Calculated properties

FeNi2Au [R-3m] (-1.5% biaxial strain in the (0001) plane) was studied in r2SCAN, where its magnetic moment equals 1.11 μ_B/atom.
Zn2In2S5 [R3m, rhombohedral] was studied in r2SCAN + spin-orbit coupling (remark: The undoped crystal's own electrons and holes change the coefficient by 10 μV/K or more up to 10¹⁹ per cm³ at 600 K and up to 10¹⁹ at 900 K, and the second set's often at heavier doping and lower temperature too. Those values, of which some even have their sign reversed, hang on the gap, and on giving electrons and holes the same relaxation time. r2SCAN usually makes a gap too narrow. HSE06 gives these bands a gap of 0.85 eV), where its Seebeck coefficient α at 300 K without doping equals -392 uV/K, its Seebeck coefficient α at 600 K without doping equals -187 uV/K and its Seebeck coefficient α at 900 K without doping equals -118 uV/K.
LiMn4O8 [P2_12_12_1, orthorhombic] was studied in r2SCAN+U, where its specific heat at constant volume at 298 K equals 0.642 J/(g K).
Within r2SCAN, HfZr5In3 [P6_3/mcm, hexagonal] is found to have a volume of 22.2 Å^3/atom.
TiV2MoO6 [R3, rhombohedral] was studied in r2SCAN+U and HSE06 (remark: signs depend on the cell's orientation), where its piezoelectric matrix element e11 (stress-charge form) equals 0.47 C/m2, its piezoelectric matrix element e14 (stress-charge form) equals 0.89 C/m2, its piezoelectric matrix element e15 (stress-charge form) equals -1.55 C/m2, its piezoelectric matrix element e22 (stress-charge form) equals -0.59 C/m2, its piezoelectric matrix element e31 (stress-charge form) equals 0.10 C/m2 and its piezoelectric matrix element e33 (stress-charge form) equals -0.05 C/m2.
CuAl2AsSe2 [I-4m2, tetragonal] was studied in r2SCAN+rVV10, where its G-modulus equals 34 GPa and its Young's modulus E equals 89 GPa.
TiNbMn [I4mm, tetragonal] was studied in r2SCAN, where its worst-axis ρ0λ equals 12.2 ×10⁻¹⁶ Ω m².
Within r2SCAN, TaCu4Au5 [P4/mmm] is found to have an ε1 at 633 nm of -9.8 and an imaginary part of the dielectric function at 633 nm of 10.
Within r2SCAN, Ta3MoMn2 [P4/mmm, tetragonal] is found to have an ε1 at 633 nm of 10 and an imaginary part of the dielectric function at 633 nm of 33.
Within r2SCAN+rVV10, ordered InSb0.25As0.75 [P-43m, cubic] is found to have a specific heat (300 K) of 0.238 J/(g K).
CaWO4 [I41/a] was studied in revPBE+D3, where its calculated Eg (direct) equals 4.13 eV.
Within r2SCAN, CaTi(PO4)2 [P-3m1, trigonal] is found to have an average Bader charge of Ca of 1.70 e, an average Bader charge of Ti of 2.47 e, an average Bader charge of P of 3.90 e and an average Bader charge of O of -1.50 e.
Cs2CdBr4 (dicesium cadmium tetrabromide) [Pnma, orthorhombic] was studied in r2SCAN+rVV10, where its Cd–Br nearest-neighbor distance equals 2.58 angstrom and its Cs–Br nearest-neighbor distance equals 3.60 angstrom.
Within r2SCAN+rVV10, Sc5Ni2Bi [P4/mmm, tetragonal] is found to have a largest atomic magnetic moment of 0.78 Bohr magnetons, a Js of 0.19 T, a magnitude of the spin polarization at the Fermi level of 14 % and a ferromagnetic stabilization energy relative to the lowest competing magnetic order of 35.4 meV per magnetic atom.
CsMg(BF4)3 [R-3c] was studied in HSE06, where its calculated Eg (direct) equals 10.30 eV.
Bi0.69Te0.31O1.655 glass was studied in r2SCAN+rVV10 (remark: a learned potential made the glass), where its dens. equals 7.534 g/cm³, its elastic modulus equals 40.369 GPa, its mean number of nearest neighbours around a cation equals 4.987, its average bond length d_avg equals 2.226 angstrom and its energy of formation from the elements equals -1.256 eV atom⁻¹.
Within r2SCAN+rVV10, a V3B2(100) (P4/mbm)/InF3(01-12) (R-3c) stack (remark: this method failed a lab check: work of separation) is found to have a work of separation per unit area of 2.24 J m-2.
Within r2SCAN, MnPd4Al5 [P4/mmm, tetragonal] is found to have an EFG Vzz (Mn) of 2.42 ×10²¹ V/m², an asymmetry parameter of the electric field gradient at Mn of 0.00, a Mn quadrupolar coupling magnitude of 19.3 MHz and a highest ν_NQR(Mn) of 5.78 MHz.
N-type conduction in ErOF (erbium oxide fluoride) [R-3m, rhombohedral] was studied in r2SCAN + spin-orbit coupling, where its Seebeck coefficient at 300 K and a carrier concentration of 1e+18 cm⁻³ equals -666 uV/K, its Seebeck coefficient at 300 K and a carrier concentration of 1e+19 cm⁻³ equals -467 uV/K, its Seebeck coefficient at 300 K and a carrier concentration of 1e+20 cm⁻³ equals -269 uV/K and its Seebeck coefficient at 300 K and a carrier concentration of 1e+21 cm⁻³ equals -82 uV/K.
Within r2SCAN+rVV10, Tl3Re2OBr10 [I4/mmm, tetragonal] is found to have a me* in the ab plane of 5.6 m_e and a me* along c of 3.6 m_e.
Nb2Co5ZnB2 [P4/mbm, tetragonal] was studied in r2SCAN, where its magnetic moment equals 0.00 μ_B/atom.
Sr2CuF8 [P-1, triclinic] was studied in r2SCAN, where its copper 3d occupation number per atom equals 8.8, its VBM-referenced center of mass of the occupied Cu 3d partial DOS equals -2.64 eV, its fluorine 2p occupation number per atom equals 5.6 and its VBM-referenced center of mass of the occupied F 2p partial DOS equals -2.00 eV.
Within r2SCAN+rVV10 shifted to the HSE06 gap, Ag3Br2Cl [P3m1, trigonal] is found to have a calculated absorption threshold measured from the band-gap energy of 0.03 eV, an absorption threshold for vertical transitions at α = 10 μm⁻¹ of 4.51 eV, a direct absorption coefficient at 589 nm of 0.00 per μm and an ideal solar cell efficiency for a 0.5 μm thick absorber with direct absorption only of 13.4 %.
Within MN15-L, A15 Nb3Au (+3% biaxial strain in the (111) plane) is found to have a calculated VBM–CBM gap of 0.00 eV. Measurements on unstrained Nb3Au (Pm-3n) find a band gap of 0 eV (a metal, no gap).